First-principles data

Calculations on Cr<sub>2</sub>Mn<sub>4</sub>Ga<sub>3</sub>N<sub>3</sub> (No. 15) with r2SCAN meta-GGA yield a total magnetic moment per atom of 0.00 μB per atom.
Calculations on Rb<sub>3</sub>LaSc<sub>2</sub>Te<sub>6</sub> (No. 12) with r2SCAN+rVV10 yield a formation energy of -1.55 eV per atom.
Calculations on RuRhInSn (No. 47) with r2SCAN meta-GGA yield a DOS(E<sub>F</sub>) (with SOC) of 0.40 per eV per atom.
Calculations on In2GaPuBr6 (R3) with r2SCAN+rVV10 yield an E above hull of 86 meV per atom, a cohesive energy of 3.21 eV per atom, a crystal density of 4.85 g/cc and a ΔE<sub>f</sub> with SOC of -1.103 eV per atom.
Calculations on MgCr<sub>2</sub>Sb<sub>2</sub>(PO<sub>4</sub>)<sub>4</sub> (No. 2) with r2SCAN+U yield an E above hull of 123 meV per atom, a crystal density of 3.66 g/cc and a ΔE<sub>f</sub> with SOC of -2.253 eV per atom.
Calculations on the (20-1) face of HfZrCoAs (No. 11) with r2SCAN meta-GGA yield a work function of 3.74 eV.
Calculations on In5P3Sb2 (I-4m2) with r2SCAN meta-GGA yield a lowest zone-center optical phonon frequency (negative if imaginary) of 34.30 cm-1, an orientation-averaged phonon thermal conductivity at 300 K of 10.24 W m⁻¹ K⁻¹, a phonon thermal conductivity perpendicular to the c-axis at 300 K of 12.12 W m⁻¹ K⁻¹ and a mean κ<sub>lat</sub> of the monoisotopic crystal at T = 300 K of 10.28 W m⁻¹ K⁻¹.
Calculations on Mg2TeO5 (C2/c) with r2SCAN meta-GGA yield a shortest Te–O distance of 1.88 angstrom and a shortest Mg–O distance of 1.97 angstrom.
Calculations on C<sub>7</sub>H<sub>10</sub>Al<sub>3</sub>FNO<sub>12</sub>P<sub>3</sub> (No. 2) with r2SCAN+rVV10 yield an atomic volume of 10.4 Å3/atom. Experiment gives it a volume of 10.44 Å³/atom (150 K, diffraction).
Calculations on p-type transport in titanite (CaTiSiO<sub>5</sub>) (No. 15) with HSE06 with spin–orbit coupling yield a thermoelectric power at 900 K and a carrier density of 1e+18 cm⁻³ of 850 μV/K, a thermoelectric power at 900 K and a carrier density of 1e+19 cm⁻³ of 652 μV/K, a thermoelectric power at 900 K and a carrier density of 1e+20 cm⁻³ of 454 μV/K and a thermoelectric power at 900 K and a carrier density of 1e+21 cm⁻³ of 257 μV/K.
Calculations on a film of GaAs (100) (F-43m) on CaHI (001) (P4/nmm) with r2SCAN+rVV10 with HSE06 band edges yield a valence-band offset (GaAs minus CaHI) of 2.17 eV and a conduction-band offset (GaAs minus CaHI) of -0.435 eV.
Calculations on La<sub>6</sub>HgGe<sub>2</sub>S<sub>14</sub> (No. 143) with r2SCAN meta-GGA yield a La 5d orbital occupancy per atom of 1.7, a La 4f orbital occupancy per atom of 0.2, a band center ε_4f − E<sub>VBM</sub> of occupied La states of -1.47 eV, a Hg 5d orbital occupancy per atom of 9.9, a band center ε_5d − E<sub>VBM</sub> of occupied Hg states of -6.38 eV and a Ge 4s orbital occupancy per atom of 1.2.
Calculations on Rb<sub>2</sub>KUO<sub>4</sub> (No. 12) with r2SCAN+U yield a computed bandgap of 2.27 eV.
Calculations on Ba<sub>2</sub>BO<sub>3</sub>Br (No. 150) with DFT (PBEsol) (remark: without LO-TO splitting) yield an ω<sub>max</sub>(Γ) of 1207 cm-1.
Calculations on BaY<sub>2</sub>Si<sub>3</sub>O<sub>10</sub> (No. 11) (at 600 K) with r2SCAN meta-GGA yield a phonon frequency at which cumulative κ<sub>lat</sub> reaches 50% of the total of 54 cm-1 and a phonon frequency at which cumulative κ<sub>lat</sub> reaches 90% of the total of 324 cm-1.
Calculations on Ag<sub>3</sub>BO<sub>3</sub> (No. 167) (gap: HSE06, wavelength: 589, thickness: 500) with r2SCAN meta-GGA yield a computed Kane energy E<sub>P</sub> of the lowest direct interband transition of 0.00 eV.
Calculations on InNbP<sub>2</sub>O<sub>8</sub> (No. 12) with r2SCANh yield a computed lowest direct band-gap energy E<sub>dir</sub> of 3.183 eV and a median photon energy of the optical transitions of 8.059 eV.
With r2SCAN meta-GGA, we obtain for ZrFeAs<sub>2</sub> (No. 129) a density of electronic states at ε<sub>F</sub> of 0.44 per eV per atom.
Calculations on monolayer HfS2 on Pt(100) with r2SCAN+rVV10 with HSE06 band edges (remark: the sheet didn't stay whole; this method failed a lab check: a barrier's change between two contacts, against spectra) yield an E<sub>c</sub> − E<sub>F</sub> at the interface of 0.726 eV and an E<sub>F</sub> − E<sub>v</sub> at the interface of 1.33 eV.
Calculations on GeSe<sub>2</sub> (No. 137) with r2SCAN meta-GGA yield a total magnetic moment per atom of 0.00 μB per atom.
With mBEEF, we obtain for NiLiAs (F-43m) a formation energy of -0.43 eV per atom.
With r2SCAN+rVV10, we obtain for CsAsSe<sub>3</sub> (No. 4) an E above hull of 0.0 meV per atom, a cohesive energy of 3.01 eV per atom and a crystal density of 4.44 g/cc.
With HSE06 hybrid DFT, we obtain for a vacancy of Hf next to a vacancy of O in HfO2 (Pca21) (remark: v_Hf–v_O(-4) may not be converged) a (3-/4-) CTL above the VBM of 5.48 eV and a (3-/4-) CTL below the CBM of 0.60 eV.
With r2SCAN meta-GGA, we obtain for ScVC2 (P63/mmc) an ε<sub>1</sub> at 633 nm of 1.5 and an absorptive part ε<sub>2</sub> of the complex permittivity for 633 nm light of 10.
Calculations on Sb<sub>2</sub>SiTe<sub>4</sub> (No. 166) with HSE06 with spin-orbit coupling yield a computed bandgap of 0.10 eV.
Calculations on LaHf<sub>5</sub>N<sub>4</sub> (No. 12) with TM yield a computed bandgap of 0.00 eV.
With r2SCAN+U, we obtain for Ag<sub>2</sub>MnTeO<sub>6</sub> (No. 146) a total magnetic moment per atom of 0.30 μB per atom.
With r2SCAN meta-GGA, we obtain for La<sub>3</sub>Cu<sub>2</sub>Au<sub>3</sub> (No. 63) a computed fundamental gap including spin–orbit effects of 0.00 eV.
Calculations on PuCuZnP2 (P3m1) with r2SCAN meta-GGA yield a shortest Cu–P distance of 2.40 angstrom, a shortest Zn–P distance of 2.40 angstrom and a shortest Pu–P distance of 2.83 angstrom.
Calculations on Ca<sub>3</sub>BPO<sub>3</sub> (No. 194) with r2SCAN meta-GGA yield a formation energy of -2.60 eV per atom.
Calculations on La on Ca's site in BaCaGa4O8 (Imm2) with HSE06 hybrid DFT yield a (+/0) CTL above the VBM of 4.89 eV and a (+/0) CTL below the CBM of 0.04 eV.
With r2SCAN+rVV10, we obtain for RbHgNpTe<sub>3</sub> (No. 63) an average electron effective mass of 0.31 m0.